Simulation summary

## Ta2Li in No. 11, P = 20 GPa
r²SCAN results
density of states within about 0.2 eV of the Fermi level: 0.751 states/eV per atom

## SrLaNpO6 in No. 163
r2SCAN shifted to the HSE06 gap + SOC results
onset of direct absorption at 1 per μm: 2.78 eV
calculated onset above band gap: 0.04 eV
onset of direct absorption at 10 per μm: 4.18 eV
direct absorption at 589 nm: 0.00 per μm
efficiency of an ideal solar cell 0.5 μm thick by direct absorption: 6.5 %

## rubidium calcium bromide (RbCaBr3) in No. 62, (001) slab, terminated by 2 Br over Br
r2SCAN+rVV10 results
surface energy: 0.34 J/m2

## La2Cu2O2TeS in No. 99, missing sulfur atom
HSE06 results
remark: further charges may be stable
transition level above valence band (0/-2): 1.80 eV
transition level below conduction band (0/-2): 0.50 eV

## RbSeH in No. 11
r2SCAN + SOC results
valence spin splitting: 0.00 meV
valence spin splitting coefficient α: 0.00 eV Å
conduction spin splitting: 0.00 meV
conduction spin splitting coefficient α: 0.00 eV Å

## zinc metavanadate (ZnV2O6) in No. 5, +1.8% [010]/[001] shear strain
HSE06 results
calculated band gap: 4.11 eV
lab value: unstrained ZnV2O6 (C2/m): band gap = 2.09 eV (powder, diffuse reflectance)

## Ra4Cu2O4IBr in P2/m
r2SCAN+rVV10 results
nearest neighbours (Cu–O): 1.78 Å
nearest neighbours (Ra–O): 2.64 Å
nearest neighbours (Ra–Br): 3.59 Å
nearest neighbours (Ra–I): 3.63 Å

## AgCr(PO4)2 in P-1
r2SCAN+U results
remark: without LO-TO splitting
highest zone-center phonon: 1075 cm-1

## Cs3K2UO6 in No. 12
r²SCAN results
resistivity times mean free path along worst axis: 336 ×10⁻¹⁶ Ω m²
spin polarisation of current: -100 %

## La4ScMg in P4/mmm
r²SCAN results
magnetisation: 0.015 T
spin polarisation at Fermi level: 19 %

## VRhGe in No. 216
r²SCAN results
volume: 15.9 Å³/atom

## SrAu6In2Al2 in No. 12
r²SCAN results
states at the Fermi level per eV per atom of its element (Sr 4d): 0.35
states at the Fermi level per eV per atom of its element (Au 5d): 0.080
states at the Fermi level per eV per atom of its element (In 5s): 0.073
states at the Fermi level per eV per atom of its element (In 5p): 0.48
states at the Fermi level per eV per atom of its element (Al 3p): 0.37

## monoclinic zirconium dioxide, chlorine–calcium defect pair (Cl_O–Ca_Zr)
r²SCAN results
remark: the host may rearrange around Ca_Zr–Cl_O(+1)
metastable transition level above valence band (+1/0): 0.61 eV

## uranyl selenite (UO2(SeO3)) in No. 11
r2SCAN+rVV10 and r2SCAN results
strongest Raman line: 809 cm-1
strongest Raman line percent of area: 38
strongest Raman line efficiency: 900 ×10⁻⁹ per cm per sr
total Raman efficiency: 2400 ×10⁻⁹ per cm per sr
mean electronic permittivity: 3.90

## H5NBr2 in No. 44, P = 4 GPa
r2SCAN+D3(BJ) results
lowest optical phonon at the zone centre (negative if imaginary): 91.74 cm⁻¹

## C6H8Cl2N2Pd in P2/c
r2SCAN+rVV10 results
elastic constant (C44): 1.4 GPa
elastic constant (C55): 6.2 GPa
elastic constant (C66): -0.4 GPa
elastic constant (C15): 2.1 GPa
elastic constant (C25): 2.6 GPa
elastic constant (C35): -4.2 GPa

## barium zinc germanate (BaZnGeO4) in No. 173
r²SCAN results
mean Bader basin volume (Ba): 25.4 Å³
mean Bader basin volume (Zn): 11.3 Å³
mean Bader basin volume (Ge): 8.1 Å³
mean Bader basin volume (O): 16.5 Å³

## Ti2MoAl3 in No. 65
EAM (force field) results
lowest optical phonon at the zone centre (negative if imaginary): 121.3 cm⁻¹

## LaCo2As2 in No. 139
r²SCAN results
density of states within about 0.2 eV of the Fermi level: 0.508 states/eV per atom
spin polarisation near the Fermi level: -2.08 %
largest spin moment on one atom: 1.023 μB
orbital moment of the most magnetic element: 0.036 μB

## indium bismuthide (InBi) in No. 194
PET-MAD-S 1.6 (machine-learned potential) results
volume: 31.3 Å³/atom
lab value: InBi (P4/nmm): volume = 29.88 Å³/atom (diffraction)

## K2Ce2NpS6 in C2/m
r2SCAN+rVV10 results
formation energy: -2.04 eV/atom

## La3IrS2 in No. 71
r2SCAN+rVV10 results
formation energy: -1.86 eV/atom

## Li2MnNpO6 in P1
r2SCAN+U results
energy above hull: 141 meV/atom
density: 6.10 g/cm³

## scheelite-type LuVO4 in I41/a
r²SCAN results
calculated band gap: 2.94 eV
lab value: LuVO4 (I41/amd): band gap = 3.76 eV (optical absorption)